Calculated properties

monoclinic OsSc4Cl4 [C2/c] was studied in DFT-r2SCAN, where its convex hull distance ΔE_hull equals 0.0 meV atom⁻¹, its crystal binding energy relative to isolated atoms equals 4.97 eV/atom, its mass per unit volume equals 4.30 g cm⁻³ and its formation energy E_f calculated with spin–orbit coupling (SOC) equals -1.702 eV/atom.
Within r²SCAN+rVV10, tetragonal gallium monoarsenide (GaAs) [I4/mmm] is found to have a total magnetic moment per atom of 0.00 μB/atom.
monoclinic Ba6Te5Se [C2/m] (T/K = 600) was studied in r²SCAN+rVV10, where its cutoff frequency for 50% of the phonon heat transport equals 41 cm^-1 and its cutoff frequency for 90% of the phonon heat transport equals 77 cm^-1.
Measurements on unstrained GeS2 (I-42d) find a volume of 22.88 Å³/atom (diffraction). Within r²SCAN+D3(BJ), tetragonal germanium disulphide (GeS2) [P4_2/nmc] (uniaxial [001] strain of +1%) is found to have a volume of 22.4 Å^3/atom.
Within perturbation theory (r²SCAN), BaHgSnP2 [Cc] (temperature: 600, bands: hse06, carriers: holes, doping: 19) is found to have an electronic relative permittivity εel provided to AMSET of 13.5.
PtCu2 [Fm-3m] (on the lattice of PtAl2) was studied in DFT-r2SCAN, where its lowest zone-center optical phonon frequency (negative if imaginary) equals 137.4 cm^-1.
hexagonal In3Cu2PdSc3 [P-62m] was studied in DFT-r2SCAN, where its ΔEf equals -0.55 eV/atom.
When C5FeO5 (C2/c) is measured, the volume is 16.01 Å³/atom (diffraction). monoclinic C5FeO5 [C2/c] was studied in rVV10, where its volume equals 15.2 Å^3/atom.
monoclinic PaCaCs2S4 [P2/m] was studied in DFT-HSE06, where its calculated minimum vertical gap between the valence and conduction bands equals 1.85 eV.
Fm-3m Al(111) on Pna21 ZnGeN2(100) was studied in r²SCAN+rVV10 with HSE06 band edges (remark: this method failed a lab check: a barrier's change between two metals on one substrate), where its n-type Schottky barrier height equals 1.01 eV and its p-type Schottky barrier height equals 2.26 eV.
rutile VO2 [P42/mnm] (at 2.5 GPa) was studied in DFT-PBEsol, where its lowest zone-center optical phonon frequency (negative if imaginary) equals -237.4 cm^-1.
tetragonal In2AuIr2La5 [P4/mbm] was studied in DFT-r2SCAN, where its volume equals 28.4 Å^3/atom.